Calculated properties

r2SCAN meta-GGA run on Pt6Cu2In (space group P42/mnm) finished: partial DOS of Pt 5d states at E_F per eV and Pt atom = 0.56, partial DOS of Cu 3d states at E_F per eV and Cu atom = 0.17, partial DOS of In 5s states at E_F per eV and In atom = 0.095, partial DOS of In 5p states at E_F per eV and In atom = 0.14
r2SCAN meta-GGA run on Pd5AgAs2 (space group Immm) finished: mean Bader atomic volume of palladium = 16.7 Å^3, mean Bader atomic volume of silver = 18.1 Å^3, mean Bader atomic volume of arsenic = 15.4 Å^3
r2SCAN meta-GGA run on trigonal InHgMoF6 (space group P312), lattice parameters set to MoZnInF6 values finished: maximum local spin moment = 1.960 Bohr magnetons
r2SCAN meta-GGA run on rhombohedral Mg9Ge5 (space group R-3) finished: stiffness matrix element C15 = -0.8 GPa
r²SCAN+rVV10 run on trigonal Nb2TaTe4Se2 (space group P3m1) finished: mean net atomic charge of Ta from Bader analysis = 1.68 e, mean net atomic charge of Nb from Bader analysis = 1.18 e, mean net atomic charge of Te from Bader analysis = -0.58 e, mean net atomic charge of Se from Bader analysis = -0.86 e
r²SCAN+U run on Mn6O5F7 (space group P1) finished: electron density-of-states effective mass = 5.2 m0, 300 K effective density of conduction-band states N_C = 3e+20 cm^-3, energy difference from the first conduction band to the next with the same spin = 0.33 eV, effective mass (holes) = 3.6 m0, valence-band density-of-states effective mass = 3.9 m0, effective density of states for holes at room temperature = 1.9e+20 cm^-3
PBEsol+DMFT at 600 K with a fixed double counting, paramagnetic run on orthorhombic MnMoGe (space group Pnma), double counting: fixed, bands: pbesol, kelvin: 600 finished: charge gap of the paramagnetic DMFT solution = 0.0 eV, maximum persistent local magnetic moment along one axis in the paramagnetic state (DMFT) = 1.89 Bohr magnetons, largest single-axis instantaneous local moment from dynamical mean-field theory = 2.59 Bohr magnetons
r²SCAN with HSE06 band edges run on monoclinic ZnAgPO4 (space group P21/c), Al on the Zn site (Al_Zn), at the chemical potential limit most favorable to the defect (remark: further charges may be stable) finished: formation energy E_f of the defect with charge +1 for a Fermi level at the top of the valence band = -1.00 eV
r²SCANh run on tetragonal ZnSb2O6 (space group P42/mnm), at the r²SCAN equilibrium geometry finished: computed lowest direct bandgap = 2.56 eV; vs lab value: band gap 3.35 eV (powder, UV-vis diffuse reflectance)
r²SCAN+rVV10 run on triclinic C14H10BrNO2 (space group P-1) finished: electron effective mass at 4° from the normal to the bc plane = 1.8 m0, m_e* (16° from [01−1]) = 2.9 m0, m_e* (8° from [011]) = 3.9 m0
r²SCAN+U run on rhombohedral FeSb3P6O24 (space group R3) finished: effective density of states for holes at room temperature = 8.7e+20 cm^-3, VB1–VB2 splitting in the spin channel of the VBM = 0.00 eV, splitting between the highest spin-up and highest spin-down valence states = 0.13 eV
r2SCAN meta-GGA run on orthorhombic Al4GaN5 (space group Imm2) (remark: without LO-TO splitting) finished: highest phonon wavenumber at q = 0 (without LO–TO splitting) = 802 cm⁻¹
r²SCAN+rVV10 run on rhombohedral UCs6O6 (space group R-3) finished: V_zz(Cs) = -18.8 ×10²¹ V/m², (V_xx − V_yy)/V_zz at the Cs site = 0.70, magnitude of the Cs quadrupole coupling constant = 1.56 MHz, highest NQR transition frequency for Cs = 0.316 MHz, V_zz(U) = 3.38 ×10²¹ V/m², (V_xx − V_yy)/V_zz at the U site = 0.00
r²SCAN+rVV10 shifted to the HSE06 gap run on Ra2NBr (space group R-3m) finished: computed offset of the absorption onset above the band gap = 0.97 eV, direct optical absorption onset E_onset at 10 μm⁻¹ = 2.98 eV, optical absorption coefficient for vertical transitions at a wavelength of 589 nm = 0.20 per μm, theoretical maximum power conversion efficiency of a 0.5 μm thick solar cell from direct absorption = 9.4 %
AMSET without the carriers' screening of phonons (r²SCAN's bands fitted to HSE06's, with spin-orbit coupling) run on monoclinic Sc5Cu9Se12 (space group Cm), temperature: 300, bands: hse06, carriers: electrons, doping: 19 finished: AMSET electron drift mobility at room temperature = 35 cm² V⁻¹ s⁻¹, AMSET electron mobility along the second-best axis at room temperature = 42 cm² V⁻¹ s⁻¹, relative contribution of polar optical phonons to electron scattering in the pure crystal at room temperature = 94 %, 1/τ_POP (electrons, pure crystal, 300 K) = 59.4 per ps, electron mobility at n = 10¹⁹ cm⁻³ and 300 K (AMSET) = 26 cm² V⁻¹ s⁻¹, n-type electrical conductivity from AMSET at a carrier density of 10¹⁹ cm⁻³ and T = 300 K = 42 S/cm
r2SCAN meta-GGA run on monoclinic In2AlAg3Te6 (space group C2) (remark: without LO-TO splitting) finished: highest phonon wavenumber at q = 0 (without LO–TO splitting) = 307 cm⁻¹
r²SCAN+rVV10 run on SiO2(001) [P41212]/cubic RuAl(110) (remark: this method missed its lab check) finished: total (electronic + ionic) out-of-plane dielectric constant of the film = 3.87
r2SCAN meta-GGA run on triclinic BiK3O4 (space group P-1) finished: vibrational contribution to the free energy at 50 K = 43 meV atom⁻¹, vibrational contribution to the free energy at 100 K = 40 meV atom⁻¹, vibrational contribution to the free energy at 200 K = 23 meV atom⁻¹, vibrational contribution to the free energy at 298 K = -4 meV atom⁻¹, vibrational contribution to the free energy at 600 K = -125 meV atom⁻¹, vibrational contribution to the free energy at 1000 K = -343 meV atom⁻¹
r2SCAN meta-GGA run on cubic CuNiCoGe (space group F-43m) finished: ω_p = 4.89 eV, RMS Fermi velocity = 5.78 ×10⁵ m/s, ρ_0λ product = 12.1 ×10⁻¹⁶ Ω m²
r2SCAN meta-GGA run on orthorhombic TlAu2Li (space group Pmma) finished: formation energy from the elements = -0.23 eV per atom
r²SCAN+rVV10 run on fcc Pt(100)/tetragonal Ca4As2O(001) (remark: this method failed a lab check: work of separation) finished: work per unit area to separate the interface into two free surfaces = 2.34 J m⁻²
r2SCAN meta-GGA run on monoclinic Nb8YbC6As4 (space group P2/m) finished: atomic volume = 14.9 Å^3/atom
r2SCAN meta-GGA run on monoclinic CuMgS2O8 (space group P21/c) finished: net magnetic moment μ = 0.00 Bohr magnetons per atom
r2SCAN meta-GGA run on cubic Zn2PdZr (space group F-43m) finished: modulus of elasticity in shear = 31.4 GPa, Young modulus = 87.4 GPa, Poisson's ratio = 0.39, ρ_calc = 8.49 g/cm3, bulk modulus = 135 GPa, elastic anisotropy (universal index) = 2.9